{"compound": "CaAgAs (calcium silver arsenide)", "space_group": "P-62m, No. 189", "method": "r²SCAN", "density [g/cm³]": 5.77, "energy above competing phases [meV/atom]": -43, "cohesive energy [eV/atom]": 3.51, "states at Fermi level [per eV per atom]": 0.00}
{"compound": "LiPbH3 (lithium lead hydride)", "space_group": "Pm-3m, No. 221", "system": "fixed LiBaH3 cell", "method": "LAK", "shear modulus (Hill average) [GPa]": 24.17, "Young's modulus (Hill average) [GPa]": 53.93, "elastic constant C11 [GPa]": 57.35, "elastic constant C44 [GPa]": 23.34}
{"compound": "Sr2PbO4-type cadmium stannate", "method": "r2SCAN+rVV10 with independent particles and HSE06's gap, at long wavelengths", "long-wave birefringence by independent particles": 0.017, "long-wave refractive index by independent particles": 2.07}
{"compound": "AgBi3Te3S2", "space_group": "R3m", "method": "PBE", "volume [Å³/atom]": 31.4}
{"compound": "SrMg2", "space_group": "Fd-3m", "method": "r²SCAN", "density [g/cm³]": 2.40, "energy above competing phases [meV/atom]": -38, "cohesive energy [eV/atom]": 1.85, "states at Fermi level [per eV per atom]": 0.79}
{"compound": "hawleyite (cadmium sulfide)", "system": "at 8 GPa", "method": "PBEsol on HSE06 bands with spin–orbit coupling", "electron mobility at 300 K (mean over directions) [cm²/(V s)]": 331.7, "hole mobility at 300 K (mean over directions) [cm²/(V s)]": 33.76, "expt.": "CdS (hexagonal, P63mc) at ambient pressure: hole mobility 50 cm²/(V s) (300 K, highest reported); CdS (sphalerite, F-43m) at ambient pressure: electron mobility 20 cm²/(V s)"}
{"compound": "Cr3MnSi4 (chromium manganese silicide)", "space_group": "R3, No. 146", "system": "under biaxial strain of -0.8% in the (0001) plane", "method": "LAK", "calculated band gap [eV]": 0.00}
{"compound": "AlScIn2N4", "space_group": "R3m", "method": "PBEsol", "remark": "doubtful", "hole mass (harmonic mean over directions) [m_e]": 0.604}
{"compound": "TaFeAs (tantalum iron arsenide)", "space_group": "Pnma, No. 62", "system": "non-spin-polarized", "method": "r²SCAN", "density [g/cm³]": 12.63, "cohesive energy [eV/atom]": 5.42, "states at Fermi level [per eV per atom]": 0.267}
{"compound": "CsMnF4 (cesium manganese fluoride)", "space_group": "P4/mbm, No. 127", "method": "r2SCAN+U", "largest atomic moment [μB]": 3.26, "magnetisation [T]": 0.00, "lead of parallel spins over the best other order [meV per magnetic atom]": -6, "expt.": "CsMnF4 (P4/n): ordered moment 4 μB (for Mn, 2.2 K, neutron powder diffraction)"}
{"compound": "zinc-blende BP", "space_group": "F-43m", "system": "+1.12% shear strain between [110] and [001]", "method": "GW (G0W0 from PBE)", "calculated band gap [eV]": 1.86, "expt.": "unstrained BP (F-43m): band gap 2.0 eV (298 K)"}
{"compound": "CuMnCl4 (copper manganese chloride)", "space_group": "C2/c, No. 15", "method": "r²SCAN", "formation energy [eV/atom]": -1.17}
{"compound": "Li3Sc(BO3)2", "space_group": "P-3", "method": "r²SCAN", "electronic permittivity": 2.98, "lowest optical vibration at Γ [cm⁻¹]": 152, "highest vibration at Γ, with the longitudinal shift [cm⁻¹]": 1394, "mean frequency of the polar vibrations [cm⁻¹]": 262}
{"compound": "C15 V2Zr", "space_group": "Fd-3m, No. 227", "method": "r²SCAN", "density of states within about 0.4 eV of the Fermi level [states/eV per atom]": 1.893}
{"compound": "delta′-NbN", "space_group": "P63/mmc", "system": "+1% biaxial strain in the (0001) plane", "method": "r²SCAN", "phonon-limited resistivity at 300 K [μΩ cm]": 18.4, "expt.": "unstrained NbN (phase not stated): resistivity 60 μΩ cm (300 K, prepared by powder nitridation)"}
{"compound": "B2 CoBe", "system": "(110) surface, d_slab = 14.5 Å", "method": "LDA (VWN)", "remark": "doubtful: it includes the strain energy of another functional's geometry", "surface energy [J/m2]": 3.28}